PET-OMAD-S (machine-learned potential) predicts that xenotime YPO4 has an average linear thermal expansion coefficient at 300 K of 4.645 10⁻⁶/K, an in-plane (⊥ c) coefficient of linear thermal expansion at 300 K of 4.215 10⁻⁶/K, a c-axis coefficient of thermal expansion (CTE) at 300 K of 5.506 10⁻⁶/K, a Grüneisen coefficient at a temperature of 300 K of 0.822, a heat capacity at 300 K under constant pressure of 101.22 J/(mol K) and a S at 298.15 K of 94.68 J/(mol K). Measurements on YPO4 (I41/amd) find a linear thermal expansion coefficient of 5.4 10⁻⁶/K (xenotime, high-temperature XRD), a linear thermal expansion coefficient of 6.2 10⁻⁶/K (zircon, 293 to 1273 K, dilatometer), a linear thermal expansion coefficient of 6 10⁻⁶/K (zircon, along c, 293 to 1293 K, high-temperature XRD), a heat capacity of 99.24 J/(mol K) (298.15 K, experimental value quoted from Gavrichev et al. 2010) and a standard entropy of 93.84 J/(mol K) (298.15 K, experimental value quoted from Gavrichev et al. 2010).
PBEsol gives ordered Zr0.75Ti0.25NiSn in P-43m an average linear thermal expansion coefficient at 300 K of 8.236 10⁻⁶/K, a Grüneisen coefficient at a temperature of 300 K of 1.568, a heat capacity at 300 K under constant pressure of 70.80 J/(mol K) and a S at 298.15 K of 91.71 J/(mol K).